Simulation summary

tetragonal GaAu2Hf (space group P4/mmm, no. 123); SevenNet-l3i5 (machine-learned potential) (remark: doubtful: it relaxed to a cell whose proportions differ from the given one's by over 8%; without LO-TO splitting); highest optical phonon frequency at Γ: 141 1/cm
cubic Rb6SbO5Cl (space group F-43m, no. 216); r²SCAN+rVV10 (remark: has imaginary modes; without LO-TO splitting); highest optical phonon frequency at Γ: 732 1/cm
tetragonal AgPtMg6 (space group I4/mmm, no. 139); PET-OMat-S (machine-learned potential) (remark: without LO-TO splitting); highest optical phonon frequency at Γ: 271 1/cm
A-type gadolinium sesquioxide, (10-10) in-plane biaxial strain of -3.6%; rigid-ion Morse (force field) (remark: without LO-TO splitting); highest optical phonon frequency at Γ: 494 1/cm; vs lab value: unstrained Gd2O3 (Ia-3): highest zone-centre phonon = 569 cm⁻¹ (powder, Raman)
Si (space group Ia-3), +1.5% uniaxial strain along [001]; MACE-MPA-0 (machine-learned potential) (remark: without LO-TO splitting); highest optical phonon frequency at Γ: 317 1/cm; vs lab value: unstrained Si (Fd-3m): highest zone-centre phonon = 520 cm⁻¹ (Raman scattering)
RuB (space group P-6m2); LDA (remark: without LO-TO splitting); highest optical phonon frequency at Γ: 573 1/cm
trigonal Cd7HgS6Se2 (space group P3m1, no. 156); Stillinger-Weber (force field) (remark: without LO-TO splitting); highest optical phonon frequency at Γ: 375 1/cm
tetragonal PtCs2H4 (space group I4/mmm, no. 139); PET-MAD-S 1.6 (machine-learned potential) (remark: without LO-TO splitting); highest optical phonon frequency at Γ: 2041 1/cm
Ti3Sn (space group Pm-3m); HSEsol (remark: without LO-TO splitting); highest optical phonon frequency at Γ: 264 1/cm
monoclinic TiLaF7 (space group P2_1/c, no. 14); r²SCAN (remark: without LO-TO splitting); highest optical phonon frequency at Γ: 699 1/cm
tetragonal Pt8V (space group I4/mmm, no. 139); r²SCAN (remark: without LO-TO splitting); highest optical phonon frequency at Γ: 189 1/cm
Rb4Cu3Br10 (space group I4/mmm); r²SCAN+rVV10 (remark: has imaginary modes; without LO-TO splitting); highest optical phonon frequency at Γ: 174 1/cm
monoclinic CH4LiO3P (space group P2_1/c, no. 14); r²SCAN+rVV10 (remark: without LO-TO splitting); highest optical phonon frequency at Γ: 3124 1/cm
tetragonal AlPt2TiCa (space group I-4m2, no. 119); GGA-PBEsol (remark: without LO-TO splitting); highest optical phonon frequency at Γ: 333 1/cm
Cu5Zn4Al (space group P4/mmm); PET-OMAD-S (machine-learned potential) (remark: without LO-TO splitting); highest optical phonon frequency at Γ: 289 1/cm
olivine-type lithium magnesium orthophosphate; r²SCAN (remark: without LO-TO splitting); highest optical phonon frequency at Γ: 1151 1/cm
PdSb2 (space group Fm-3m); GGA-PBEsol (remark: without LO-TO splitting); highest optical phonon frequency at Γ: 124 1/cm
monoclinic ScYO4 (space group Cm, no. 8), at 9 GPa; HSE06 (remark: without LO-TO splitting); highest optical phonon frequency at Γ: 1043 1/cm
orthorhombic Dy2SrO4 (space group Pnma, no. 62); r²SCAN (remark: without LO-TO splitting); highest optical phonon frequency at Γ: 619 1/cm
HgPb4Se5 (space group R-3m); GFN1-xTB (tight binding) (remark: without LO-TO splitting); highest optical phonon frequency at Γ: 202 1/cm
orthorhombic Nb2LaO6Cl (space group Pnma, no. 62); r²SCAN (remark: has imaginary modes; without LO-TO splitting); highest optical phonon frequency at Γ: 907 1/cm
TiS2 (titanium disulphide), freestanding sheet; GGA-PBEsol (remark: without LO-TO splitting); highest optical phonon frequency at Γ: 386 1/cm
SbNO (space group Cc); r²SCAN (remark: without LO-TO splitting); highest optical phonon frequency at Γ: 885 1/cm
Ti5Co6Ni (space group Immm); EAM (force field) (remark: doubtful: it relaxed to a cell whose proportions differ from the given one's by over 8%; without LO-TO splitting); highest optical phonon frequency at Γ: 314 1/cm
Ge3Si6C (space group Imm2); PET-OMAD-S (machine-learned potential) (remark: without LO-TO splitting); highest optical phonon frequency at Γ: 543 1/cm
monoclinic Sn3AlC3N (space group Pm, no. 6); r²SCAN (remark: without LO-TO splitting); highest optical phonon frequency at Γ: 707 1/cm
black elemental phosphorus, under uniaxial strain of -2.25% in the [100] direction, other dimensions fixed; HSE06+D3(BJ) (remark: without LO-TO splitting); highest optical phonon frequency at Γ: 512 1/cm; vs lab value: unstrained P (orthorhombic A17 black phosphorus, Cmce): highest zone-centre phonon = 467 cm⁻¹ (Raman)
tetragonal AgNi5Se (space group P4/mmm, no. 123); SevenNet-0 (machine-learned potential) (remark: without LO-TO splitting); highest optical phonon frequency at Γ: 238 1/cm
orthorhombic SrB2O4 (strontium metaborate) (space group Cccm, no. 66); GGA-PBEsol (remark: without LO-TO splitting); highest optical phonon frequency at Γ: 1225 1/cm
tetragonal InBa2O3F (space group P4/nmm, no. 129); GGA-PBEsol (remark: without LO-TO splitting); highest optical phonon frequency at Γ: 579 1/cm
tetragonal CoMn4Ta5 (space group P4/mmm, no. 123); PET-OMat-S (machine-learned potential) (remark: without LO-TO splitting); highest optical phonon frequency at Γ: 284 1/cm
rhombohedral Rh (elemental rhodium) (space group R-3m, no. 166); r²SCAN (remark: without LO-TO splitting); highest optical phonon frequency at Γ: 229 1/cm